{"formula": "dysprosium diselenide", "sg": "P4/nmm, tetragonal", "xc": "r2SCAN", "Dy 5d projected DOS at the Fermi level (states/eV per Dy atom)": 0.041, "Se 4p projected DOS at the Fermi level (states/eV per Se atom)": 0.17}
{"formula": "Ti₂ZrHf₂N₅", "sg": "I4/mmm, tetragonal", "case": "spin-orbit: if heavy", "xc": "Eliashberg theory (on r2SCAN's linear response, with PBEsol's spin-orbit correction)", "superconducting critical temperature Tc from the isotropic Eliashberg equations [K]": 16.9, "superconducting transition temperature from anisotropic Eliashberg theory in r2SCAN, including any correction for spin-orbit coupling [K]": 18.4, "λep": 1.15, "logarithmic average phonon frequency ω_log in r2SCAN, including any spin-orbit correction [meV]": 19.9, "r2SCAN electronic specific heat coefficient γ, including any spin-orbit correction [mJ/(mol K²)]": 20.19, "intrinsic London penetration depth from r²SCAN, with any correction for spin-orbit coupling [nm]": 40}
{"formula": "Zn₆SrSi₂", "sg": "P4/mmm, tetragonal", "xc": "r2SCAN", "imaginary part of the interband dielectric function at 3 eV": 23, "imaginary part of the interband dielectric function at 5 eV": 4.2}
{"formula": "MgPdAl", "sg": "Pbcm", "xc": "r2SCAN", "dNN(Pd–Al) [Å]": 2.52, "dNN(Mg–Pd) [Å]": 2.78}
{"formula": "VP2O7", "sg": "C2/c", "xc": "r2SCAN", "net spin moment [μB per atom]": 0.00}
{"formula": "YHfRu2", "sg": "P4/mmm", "case": "99Ru Mössbauer spectrum", "xc": "r2SCAN", "isomer shift (IS) at the Ru site relative to Ru metal [mm/s]": -0.16, "e²qQ for Ru [mm/s]": 0.15, "Vzz at the Ru nucleus [×10²¹ V/m²]": 1.93, "Ru quadrupolar asymmetry parameter ηQ": 0.91}
{"formula": "Y2Ni4ZnP3", "sg": "P-4m2", "xc": "r2SCAN", "Vzz at the Y nucleus [×10²¹ V/m²]": -3.92, "Y quadrupolar asymmetry parameter ηQ": 0.50, "Vzz at the Zn nucleus [×10²¹ V/m²]": -4.63, "Zn quadrupolar asymmetry parameter ηQ": 0.00, "magnitude of the Zn quadrupole coupling constant [MHz]": 13.6, "highest ν_NQR(Zn) [MHz]": 4.09}
{"formula": "W₂Ga₁₆O₂₄Se₃S", "sg": "Pm, monoclinic", "xc": "r2SCAN with spin-orbit coupling", "valence-band-edge spin splitting calculated with r²SCAN [meV]": 437, "spin splitting at the bottom of the conduction band with the r2SCAN meta-GGA [meV]": 175, "valence-band-edge valley splitting calculated with r²SCAN [meV]": 437}
{"formula": "Li2MgGeTe4", "sg": "I-4", "case": "-1% biaxial strain in the (001) plane", "xc": "HSE06", "calculated lowest direct band-gap energy E_dir [eV]": 2.145}
{"formula": "Sn₄Pt₃U₃", "sg": "I4̄3d, cubic", "xc": "r2SCAN", "mean atomic volume [Å³ per atom]": 23.5}
{"formula": "NbCu₂EuSr₂O₈", "sg": "I4/mcm, tetragonal", "xc": "r2SCAN", "shear modulus μ [GPa]": 78.6, "Young's modulus (Y) [GPa]": 199, "Poisson's ratio (μ)": 0.27, "ρ_calc [g/cm^3]": 6.45, "K [GPa]": 140, "A^U": 0.41}
{"formula": "SnFe₄V", "sg": "F4̄3m, cubic", "xc": "r2SCAN", "electronic DOS at the Fermi energy [per eV per atom]": 0.53}
{"formula": "MnCu2Zn6", "sg": "C2/m", "xc": "r2SCAN", "Mn 3d projected DOS at the Fermi level (states/eV per Mn atom)": 0.75, "Cu 3d projected DOS at the Fermi level (states/eV per Cu atom)": 0.087, "Zn 3d projected DOS at the Fermi level (states/eV per Zn atom)": 0.008}
{"formula": "In(101) on B-ended Ta2B(001) (CuAl2 structure)", "xc": "r2SCAN+rVV10", "W_sep [J m-2]": 2.09, "work of adhesion (capped at twice the metal surface energy) [J m-2]": 1.03, "contact angle [degrees]": 0, "interfacial spacing d [Å]": 1.84}
{"formula": "CrB-type YGe", "sg": "Cmcm, orthorhombic", "case": "-1.2% uniaxial strain along [100]", "xc": "r2SCAN", "unit-cell edge length a [Å]": 4.229, "lattice parameter b [Å]": 10.75, "c-axis lattice parameter [Å]": 3.981, "ρ_calc [g/cm^3]": 5.926, "average nearest-neighbor distance ⟨dNN⟩ [Å]": 2.830, "d_min(Ge–first shell) [Å]": 2.700, "observed": "YGe (Cmcm): a = 4.262, b = 10.694, c = 3.941 Å (powder, diffraction, on the paper's own axes)"}
{"formula": "Ir₃Cr", "sg": "Pm3̄m, cubic", "xc": "r2SCAN+SOC", "net spin moment [μB per atom]": 0.36}